HgCdS$_2$ (Pmn2$_1$), Li substituting for Cd, Δμ at the growth limit of lowest defect ΔH$_f$ | r2SCAN+rVV10 with HSE06 band edges | defect formation energy at the valence band maximum (q = +1): 0.51 eV | defect formation energy at the valence band maximum (q = -1): 1.04 eV
sodium orthostannate (P-42$_1$c) | hybrid DFT (HSE06) | calculated bandgap: 3.70 eV
MgTiCuIn (P4mm), (110) surface, 6.4 Å thick | DFT (r2SCAN) | avg. NN distance r$_{NN}$: 2.693 Å | slab thickness between the outermost nuclei: 4.735 Å | minimum interatomic distance: 2.512 Å
Hf$_2$AlN MAX phase (P6$_3$/mmc) | hybrid DFT (HSE06) | E$_f$: -1.13 eV/atom
Y$_3$GeN (Cmcm) | DFT (r2SCAN) | stiffness matrix element C$_{44}$: 63.0 GPa | stiffness matrix element C$_{55}$: 67.4 GPa | stiffness matrix element C$_{66}$: 71.4 GPa
BeSe (110) (F-43m) deposited on CdP$_2$ (100) (Pna2$_1$) | r2SCAN+rVV10 | work of separation (WoS): 0.763 J m-2 | minimum interfacial distance: 2.26 Å | dipole potential step across the interface: 0.759 eV
Co$_4$Be$_{17}$Al$_3$ (R3m) | DFT (r2SCAN) (remark: the magnetic order is undecided) | max. atomic moment: 0.77 μ_B | J$_s$: 0.00 T | magnitude of the spin polarisation of the Fermi-level density of states: 0.00 % | energy advantage of parallel spin alignment over the best alternative arrangement: -2 meV per magnetic atom
Ni$_5$GeSe$_2$ (I4/mmm) | r2SCAN+rVV10 | magnetization M: 0.00 Bohr magnetons per atom
V$_4$PtGa (Cmc2$_1$) | DFT (r2SCAN) | interband ε$_2$ at 3 eV: 24 | interband ε$_2$ at 5 eV: 9.8
Rb$_2$Pd$_2$NpTe$_4$ (C2/m), 237Np Mössbauer spectrum | r2SCAN+rVV10 | δ$_{IS}$ (Np, rel. to NpAl$_2$): 13 mm/s
Zr$_2$IrSi$_2$ (Immm) | PET-OMat-S (machine-learned potential) | K$_0$: 173 GPa
SrPS4 (P-1) | r2SCAN+rVV10 and r2SCAN | Fröhlich α (holes): 2.21 | binding energy of the hole polaron: 58 meV | hole polaron effective mass: 1.4 mₑ | mean energy of the longitudinal polar phonons: 25 meV
Ga5P4Sb (Imm2), +1% biaxial strain in the (100) plane, other dimensions held | DD-r2SCANH | calculated bandgap: 1.36 eV
LiPuOSe (P4/nmm) | DFT (r2SCAN) | NN Pu–O separation: 2.33 Å | NN Li–Se separation: 2.54 Å
gallium(III) selenide (I4$_1$md) | DFT (r2SCAN) | atomic volume: 28.2 Å3/atom [lab value: Ga2Se3 (Cc): volume = 24.56 Å³/atom (diffraction)]
niobium disilicide (Cmcm) | DFT (r2SCAN) | shear elastic modulus: 91 GPa | modulus of elasticity: 230 GPa [lab value: NbSi2 (P6222): shear modulus = 153.2 GPa (single crystal, resonant ultrasound spectroscopy), Young's modulus = 362 GPa]
Ra$_8$Hg$_4$Sn$_3$Bi (P4/mmm) | DFT (r2SCAN) | K$_0$: 25 GPa
KLi$_2$YCl$_6$ (R3) | r2SCAN+rVV10 | ΔE$_{hull}$: 43 meV per atom | atomisation energy per atom: 4.02 eV/atom | density: 2.45 g/cm³
Ce$_2$NiO$_2$Se$_2$ (P-4m2) | DFT (r2SCAN) | magnetic moment on the cerium atom: 0.55 μ_B | magnetic moment on the nickel atom: -0.80 μ_B | magnetic moment on the selenium atom: -0.09 μ_B
EuU$_4$N$_5$ (R-3m) | DFT (r2SCAN) | atomic volume: 15.1 Å3/atom
Y$_4$Ni$_3$Zn (Pmm2) | r2SCAN, at 300 K with vibrations | r2SCAN volume at 300 K including vibrational effects: 21.05 Å3/atom
Nd$_3$NiAlS$_7$ (P6$_3$), 600 K | DFT (r2SCAN) | phonon thermal conductivity: 0.99 W/(m·K) | κ$_L$ (isotopically pure): 0.99 W/(m·K) | phonon thermal conductivity κ$_{ph}$ in grains of size 100 nm: 0.84 W/(m·K) | lattice heat diffusivity: 0.53 mm²/s | constant-volume heat capacity: 1.85 MJ/(m³ K) | anharmonic linewidth/frequency (heat-capacity-weighted, %): 4.9
YMnCoSi$_2$ (I-4m2) | r2SCAN + spin-orbit coupling | Co orbital moment for magnetization along the c axis: 0.006 μ_B | orbital moment of Co for a-axis magnetisation: 0.025 μ_B
PdPt7Ge2Bi2 (I4/mmm) | DFT (r2SCAN) | optical reflectivity R at 450 nm: 62 % | optical reflectivity R at 550 nm: 66 % | optical reflectivity R at 633 nm: 69 % | optical reflectivity R at 650 nm: 70 %
alpha-boron oxide | DFT (LDA) | electron effective mass: 1.64 mₑ
Cu(001) on Ti-ended Ti2SC(0001) (211 MAX structure) | r2SCAN+rVV10 | interfacial cleavage energy: 4.00 J m-2 | work of adhesion (capped at twice the metal surface energy): 4.00 J m-2 | contact angle: 10.9 degrees | interlayer distance at the interface: 2.25 Å
BaYCuSe3 (Cmcm) | hybrid DFT (HSE06) | calculated width of the largest electronic gap close to E$_F$: 1.834 eV | calculated gap between the highest occupied and lowest unoccupied levels: 1.834 eV
TiPdGeSi (Pmn2$_1$) | DFT-PBEsol | unit cell dimension a: 3.497 Å | cell parameter along the b axis: 5.586 Å | unit cell dimension c: 6.413 Å | density: 6.759 g/cm³ | avg. NN distance r$_{NN}$: 2.563 Å
C$_{14}$H$_{22}$O$_4$ (P2$_1$) | r2SCAN+rVV10 | E$_f$: -0.27 eV/atom
C$_{15}$H$_{12}$N$_2$O$_2$S (P2$_1$) | r2SCAN+rVV10 | calculated direct band gap: 2.94 eV
TaMnP (Pnma), (210) surface | DFT (r2SCAN) | surface formation energy: 1.83 J m-2
MgZr$_4$InN$_2$ (P-6m2) | DFT (r2SCAN) | atomic volume: 17.8 Å3/atom